In the lab, Li2VSiO5 (P4/nmm) shows an ordered moment of 0.63 μB (for V, 1.44 K, neutron powder diffraction). When natisite-type lithium vanadyl silicate is calculated with GGA-PBE, the largest atomic moment is 0.67 μB, the magnetisation is 0.00 T and the lead of parallel spins over the best other order is -1.6 meV per magnetic atom.
When OsCePN (space group P4/nmm) is calculated with r²SCAN, the largest atomic moment is 0.82 μB, the magnetisation is 0.00 T, the size of the spin polarisation at Fermi level is 0.0 % and the lead of parallel spins over the best other order is -10.7 meV per magnetic atom.
When AgCuGd$_{2}$Ge$_{2}$ (space group Pmn2$_{1}$) is calculated with r²SCAN, the largest atomic moment is 7.09 μB, the magnetisation is 0.00 T, the size of the spin polarisation at Fermi level is 0.0 % and the lead of parallel spins over the best other order is -3.3 meV per magnetic atom.
When In$_{4}$Mn$_{6}$MgGe$_{2}$ (space group Amm2) is calculated with r²SCAN, the largest atomic moment is 3.51 μB, the magnetisation is 0.00 T, the size of the spin polarisation at Fermi level is 0.0 % and the lead of parallel spins over the best other order is -55 meV per magnetic atom.
We ran r2SCAN+rVV10 on cesium tetrabromomanganate (space group Pnma) and found that its largest atomic moment is 4.30 μB, its magnetisation is 0.00 T and its lead of parallel spins over the best other order is -1 meV per magnetic atom.
We ran r²SCAN on IrRhO$_{4}$ (space group I4$_{1}$md) (remark: the magnetic order is undecided) and found that its largest atomic moment is 0.09 μB, its magnetisation is 0.05 T, its size of the spin polarisation at Fermi level is 8 % and its lead of parallel spins over the best other order is 1.2 meV per magnetic atom.
When VTiF$_{6}$ (space group P$\bar{3}$1c) is calculated with GGA-PBE, the largest atomic moment is 1.87 μB, the magnetisation is 0.34 T and the lead of parallel spins over the best other order is 17 meV per magnetic atom.
We ran r2SCAN+U+rVV10 on MnWCl5 (space group C2/m) and found that its largest atomic moment is 4.41 μB and its magnetisation is 0.00 T.
In experiments on MnO2 (P42/mnm), the ordered moment is 2.34 μB (for Mn). When α-manganese(IV) oxide is calculated with r²SCAN, the largest atomic moment is 2.46 μB, the magnetisation is 0.00 T and the lead of parallel spins over the best other order is -43 meV per magnetic atom.
We ran r2SCAN+rVV10 on Li2MnN2 (space group I-4) and found that its largest atomic moment is 2.57 μB, its magnetisation is 0.00 T, its size of the spin polarisation at Fermi level is 0.0 % and its lead of parallel spins over the best other order is -60 meV per magnetic atom.
When Ga$_{4}$Pt$_{9}$Mn$_{6}$ (space group P4/mmm) is calculated with r²SCAN, the largest atomic moment is 4.06 μB, the magnetisation is 0.00 T, the size of the spin polarisation at Fermi level is 0.0 % and the lead of parallel spins over the best other order is -145.6 meV per magnetic atom.
We ran r²SCAN on FeHfP (space group Pnma) and found that its largest atomic moment is 2.13 μB, its magnetisation is 0.00 T, its size of the spin polarisation at Fermi level is 0.0 % and its lead of parallel spins over the best other order is -49.4 meV per magnetic atom.
When NiSr (space group P6$_{3}$/mmc) is calculated with r²SCAN, the largest atomic moment is 0.45 μB, the magnetisation is 0.03 T, the size of the spin polarisation at Fermi level is 29 % and the lead of parallel spins over the best other order is 15 meV per magnetic atom.
When CaFeO(AsO4) (space group C2/c) is calculated with r²SCAN, the largest atomic moment is 3.69 μB, the magnetisation is 0.00 T and the lead of parallel spins over the best other order is -207 meV per magnetic atom.
When tetragonal TmFe4Ge2 (space group P42/mnm, no. 136) is calculated with r²SCAN (remark: 4f moments left out), the largest atomic moment is 2.67 μB, the magnetisation is 1.10 T, the size of the spin polarisation at Fermi level is 33 % and the lead of parallel spins over the best other order is 38 meV per magnetic atom.
We ran r2SCAN+U on Li3V7O10 (space group P1) and found that its largest atomic moment is 2.03 μB, its magnetisation is 0.13 T and its lead of parallel spins over the best other order is -187.6 meV per magnetic atom.